First-principles data

Compound	Space group	Case	Functional	Remark	Result	observed
LaIrSi2	Cmcm	-	DFT-PBE	-	enthalpy of formation -0.94 eV per atom	-
hexagonal ScNbN2	P63/mmc	-	PBEsol, at 300 K with vibrations	-	PBEsol volume at 300 K including vibrational effects 10.67 Å³ per atom	-
orthorhombic niobium tetrachloride (NbCl4)	Immm	-	DFT-PBE	-	V/N 31.6 Å³ per atom	NbCl4 (C2/m): volume = 24.57 Å³/atom (diffraction)
trigonal Li2SeCl6	P-31m	-	r²SCAN+rVV10	-	volumetric mass density 2.59 g cm⁻³; formation energy with respect to competing phases 18 meV atom⁻¹; crystal binding energy relative to isolated atoms 2.75 eV per atom	-
tetragonal Li3Mn2GeP	P4mm	-	DFT-PBE	-	highest magnetic moment on any atom 3.18 Bohr magnetons; Js 0.00 T; unsigned degree of spin polarisation at EF 0.0 %; energy change from FM to the most stable non-FM ordering -192 meV per magnetic atom	-
orthorhombic Ti2N2O	Cmc21	(010) in-plane biaxial strain of +1.5%, no out-of-plane cell relaxation	AM05	doubtful	directionally averaged hole effective mass (harmonic mean) 1.726 m0	-
LiHo(CN2)2	C2/m	-	r²SCAN+rVV10	4f levels left out	calculated min. direct gap 3.92 eV	-
as-grown cubic BN with 10^19.4 cm⁻³ Be doping (growth conditions: 1000 °C, anion share 1)	-	-	VASP (PBEsol)	-	EA − EV 0.174 eV	-
cubic IrInSb	F-43m	-	DFT-r2SCAN	-	volumetric mass density 11.02 g cm⁻³; crystal binding energy relative to isolated atoms 4.30 eV per atom; total density of states (TDOS) at EF 0.44 per eV per atom	-
wurtzite indium phosphide	-	-	DFT-PBEsol	-	lowest zone-centre optic mode frequency (negative when imaginary) 50.00 cm⁻¹	-
nickeline (nickel arsenide)	P63/mmc	(11-20) in-plane biaxial strain of +2%, no out-of-plane cell relaxation	DFT-PBE	-	D(E) averaged from about 0.2 eV below to about 0.2 eV above EF 0.609 states/eV per atom; Fermi velocity averaged over the Fermi surface 5.551 10⁵ m/s; strain energy per atom 10.22 meV atom⁻¹; half-trace of the in-plane stress tensor (compression negative) 5.306 GPa	-
Nb2Hf2C3	I4/mmm	-	SevenNet-0 (machine-learned potential)	-	lowest zone-centre optic mode frequency (negative when imaginary) 105.2 cm⁻¹	-
monoclinic NaNi2AlO6	C2/m	-	r²SCAN+rVV10	-	volumetric mass density 4.03 g cm⁻³; crystal binding energy relative to isolated atoms 4.91 eV per atom	-
Ti2N2Se	P-3m1	-	DFT-r2SCAN	-	volumetric mass density 5.24 g cm⁻³; crystal binding energy relative to isolated atoms 5.80 eV per atom; total density of states (TDOS) at EF 0.13 per eV per atom	-
SnSe grown at 300 °C (anion share 1) with Na at a doping level of 10^18.55 cm⁻³	-	-	HSE (33% exact exchange)	-	EA − EV 0.00300 eV	-
tetragonal ordered Sc0.5Al0.5N	P4/mmm	-	GW (G₀W₀@PBEsol)	-	calculated smallest direct gap 1.837 eV	-
orthorhombic LiBiCl2Br2	Cmmm	atomically thin sheet, 1 monolayer	PBEsol+D3(BJ)	-	cleavage energy Ecl 0.37 J/m²	-
orthorhombic lead iodide (PbI2)	Pnma	-	Pollmann-Büttner model on r²SCAN+rVV10, with the ions' screening	-	direct excitonic binding energy corrected for screening by lattice polarization 0.0468 eV; direct exciton radius including ionic screening 10.2 angstrom	-
brucite Mg(OH)2	P-3m1	-	rVV10	-	volumetric mass density 2.37 g cm⁻³	density = 2.36 g/cm³ (hexagonal, 298 K)
tetragonal CaPd2Ge2	I4/mmm	-	SCAN	-	D(E) averaged from about 0.2 eV below to about 0.2 eV above EF 0.486 states/eV per atom	-
orthorhombic Cs2ZnSiTe4	C222	-	DFT-r2SCAN	-	V/N 36.2 Å³ per atom	-
half-Heusler titanium nickel tin	-	-	DFT-PBEsol	-	G_Hill 73.94 GPa; polycrystalline Young's modulus (Hill) 188.3 GPa; C11 244.3 GPa; C12 85.29 GPa; C44 70.44 GPa	shear modulus = 67.5 GPa (half-Heusler, isotropic polycrystal, printed as c44, RUS), Young's modulus = 171.6 GPa (half-Heusler, polycrystal, RUS)
cubic cesium lead fluoride	-	-	r²SCAN+rVV10	-	volumetric mass density 5.96 g cm⁻³; formation energy with respect to competing phases 22 meV atom⁻¹; crystal binding energy relative to isolated atoms 4.03 eV per atom	density = 6 g/cm³
tetragonal magnesium sulfate (MgSO4)	I-4	-	DFT-r2SCAN	-	calculated min. direct gap 6.38 eV	-
cubic NiRuAl2	Fm-3m	-	DFT-PBEsol	-	longitudinal acoustic velocity (polycrystalline average) 6.699 km/s; aggregate shear-wave velocity VS 3.607 km/s; Debye temperature derived from elastic moduli 517.2 K	-
monoclinic tin(II) hydroxychloride (Sn(OH)Cl)	C2/m	-	r²SCAN+rVV10	-	net spin moment 0.00 Bohr magnetons per atom	-
orthorhombic Hf2BC	Cmcm	-	DFT-r2SCAN	-	net spin moment 0.00 Bohr magnetons per atom	-
antifluorite magnesium germanide	Fm-3m	-	DFT-PBE	-	V/N 22.1 Å³ per atom	-
Heusler ScPd2Sn	-	-	DFT (LDA)	-	lowest zone-centre optic mode frequency (negative when imaginary) 80.26 cm⁻¹	-
hexagonal KSr2Cu2Br2	P-6m2	-	DFT-r2SCAN	-	volumetric mass density 4.06 g cm⁻³; crystal binding energy relative to isolated atoms 3.25 eV per atom; total density of states (TDOS) at EF 0.29 per eV per atom	-
L11 CuNi	R-3m	(11-20) surface, 6.2 Å film	DFT-PBE	-	E_vac − EF 4.49 eV	-
HfWVC3	P3m1	-	DFT-PBEsol	-	bulk elastic modulus 313 GPa	-